Q: What does DD-RSH-CAM give for a lithium-for-mercury substitution in monoclinic HgZn$_{2}$Te$_{3}$ (space group Cc, monoclinic)?
A: The (0/−) CTL above the VBM is 0.03 eV and the (0/−) CTL below the CBM is 1.76 eV.

Q: What does hybrid DFT (HSE06) give for tetragonal NaLiBr$_{2}$ (space group I$\bar{4}$2d, tetragonal)?
A: The calculated energy band gap is 5.6 eV.

Q: What does DFT (r2SCAN) give for monoclinic LaRhC$_{2}$ (space group Cc, monoclinic)?
A: The La 5d orbital occupancy per atom is 1.8, the E$_{F}$-referenced center of mass of the occupied La 5d partial DOS is -3.55 eV, the La 4f orbital occupancy per atom is 0.2, the E$_{F}$-referenced center of mass of the occupied La 4f partial DOS is -2.23 eV, the Rh 4d orbital occupancy per atom is 8.0 and the E$_{F}$-referenced center of mass of the occupied Rh 4d partial DOS is -2.91 eV.

Task: estimate the r²SCAN+U result for K5V3F14 (space group Cccm).
Answer: bulk modulus 35 GPa

Q: What does DFT (r2SCAN) give for tetragonal MnNiPd$_{2}$ (space group P4/mmm, tetragonal)?
A: The imaginary part of the dielectric constant due to interband transitions at 3 eV is 14 and the imaginary part of the dielectric constant due to interband transitions at 5 eV is 5.3.

Task: estimate the r²SCAN+rVV10 result for C2/m MgV2O6(001) on Cmc21 Zn2PN3(100).
Answer: separation work 0.71 J/m2, shortest distance across the interface 1.90 angstrom and interface dipole (ID) -0.38 eV

Task: estimate the DFT (r2SCAN) result for AgInSiS4 (space group I-4) (at 300 K).
Answer: lattice contribution to the thermal conductivity parallel to a 1.9 W/mK, κ$_{ph}$ ∥ b 1.9 W/mK and lattice thermal conductivity along the c axis 1.9 W/mK

Q: What does DFT (r2SCAN) give for tetragonal Tl$_{2}$Sn$_{2}$TaO$_{5}$ (space group P4mm, tetragonal)?
A: The magnetization M is 0.0 μB/atom.

Experimentally, MnFe2O4 (Fd-3m) has a volume of 10.96 Å³/atom (diffraction).
Q: What does rev-vdW-DF2 give for spinel MnFe2O4 (space group Fd-3m)?
A: The volume is 11 Å^3/atom.

Task: estimate the r²SCAN+rVV10 result for rhombohedral Y$_{2}$SnI$_{2}$ (space group R$\bar{3}$m, rhombohedral).
Answer: I 5p orbital occupancy per atom 5.3 and centroid of the occupied I 5p PDOS (E$_{VBM}$ = 0) -3.98 eV

Task: estimate the DFT (r2SCAN) result for Ag2CdGeS4 (space group Pmn21).
Answer: electron Fröhlich parameter α$_{e}$ 0.460, electron polaron binding energy E$_{p}$ 14 meV, electron-polaron mass m$_{pol}$ 0.18 m_0, dimensionless Fröhlich hole–phonon coupling constant 1.03, hole polaron binding energy 31 meV and averaged LO-phonon energy E$_{LO}$ 30 meV

Q: What does r²SCAN+rVV10 give for monoclinic SrCa$_{3}$Ni$_{2}$ (space group C2/m, monoclinic)?
A: The 11 component of the elastic stiffness tensor in Voigt notation is 39.7 GPa, the 12 component of the elastic stiffness tensor in Voigt notation is 12.4 GPa, the 13 component of the elastic stiffness tensor in Voigt notation is 11.1 GPa, the 22 component of the elastic stiffness tensor in Voigt notation is 52.1 GPa, the 23 component of the elastic stiffness tensor in Voigt notation is 10.6 GPa and the 33 component of the elastic stiffness tensor in Voigt notation is 36.8 GPa.

Q: What does DFT (r2SCAN) give for Ca2Ir2ZnGa3 (space group Cm)?
A: The calculated electronic band gap E$_{g}$ with SOC included is 0.00 eV.

Task: estimate the r²SCAN+rVV10 with HSE06 band edges result for a neodymium-for-zinc substitution in tetragonal zinc bromide (space group I4$_{1}$/acd, tetragonal).
Answer: emission bandwidth at 300 K for hole capture by a center of charge 0 0.57 eV

Q: What does hybrid DFT (HSE06) give for CsRb2MgCl5 (space group Immm)?
A: The calculated minimum vertical gap between the valence and conduction bands is 6.11 eV and the calculated electronic band gap E$_{g}$ with SOC included is 6.09 eV.

Task: estimate the DFT (r2SCAN) result for triclinic Ba$_{3}$SrSi$_{8}$O$_{8}$N$_{8}$ (space group P1, triclinic).
Answer: N 2p orbital occupancy per atom 4.6 and centroid of the occupied N 2p PDOS (E$_{VBM}$ = 0) -3.52 eV

Task: estimate the r²SCAN with HSE06 band edges result for an YAg/diamond(110) Schottky contact (remark: this method failed its lab check).
Answer: φ$_{Bn}$ 4.18 eV and φ$_{Bp}$ 1.12 eV

Q: What does DFT (r2SCAN) give for rhombohedral BaNiIrGa (space group R3m, rhombohedral)?
A: The Fermi-level DOS projected onto Ba 5d orbitals (per eV per Ba atom) is 0.38, the Fermi-level DOS projected onto Ni 3d orbitals (per eV per Ni atom) is 0.88, the Fermi-level DOS projected onto Ir 5d orbitals (per eV per Ir atom) is 0.79, the Fermi-level DOS projected onto Ga 4s orbitals (per eV per Ga atom) is 0.045 and the Fermi-level DOS projected onto Ga 4p orbitals (per eV per Ga atom) is 0.34.

Task: estimate the DFT (r2SCAN) result for Rb3V5O14 (space group P31m).
Answer: electron Fröhlich parameter α$_{e}$ 4.99, electron polaron binding energy E$_{p}$ 313 meV, dimensionless Fröhlich hole–phonon coupling constant 5.98 and averaged LO-phonon energy E$_{LO}$ 64 meV

Q: What does DFT (r2SCAN) give for cubic DyPtBi (space group F$\bar{4}$3m, cubic)?
A: The Fermi-level DOS projected onto Dy 5d orbitals (per eV per Dy atom) is 0.026, the Fermi-level DOS projected onto Pt 5d orbitals (per eV per Pt atom) is 0.001, the Fermi-level DOS projected onto Bi 6s orbitals (per eV per Bi atom) is 0.001 and the Fermi-level DOS projected onto Bi 6p orbitals (per eV per Bi atom) is 0.007.

Task: estimate the DFT (r2SCAN) result for a sulfur-for-oxygen substitution (site 4 of 7) in triclinic Na$_{2}$ZrGe$_{2}$O$_{7}$ (space group P$\bar{1}$, triclinic) (substitution level 1/14).
Answer: calculated largest eigenvalue gap in the neighborhood of the Fermi level 4.072 eV and calculated energy gap between occupied and unoccupied states 4.072 eV

Q: What does DFT (r2SCAN) give for LaScNpO6 (space group P-31c)?
A: The volume is 15 Å^3/atom.

Task: estimate the hybrid DFT (HSE06) result for ZnWO4 (space group P2/c).
Answer: calculated energy band gap 4.5 eV

Q: What does DFT (r2SCAN) give for tetragonal YRhIrSi$_{2}$ (space group I$\bar{4}$m2, tetragonal)?
A: The 11 component of the elastic stiffness tensor in Voigt notation is 306 GPa, the 12 component of the elastic stiffness tensor in Voigt notation is 141 GPa, the 13 component of the elastic stiffness tensor in Voigt notation is 101 GPa, the 33 component of the elastic stiffness tensor in Voigt notation is 292 GPa, the 44 component of the elastic stiffness tensor in Voigt notation is 104 GPa and the 66 component of the elastic stiffness tensor in Voigt notation is 145 GPa.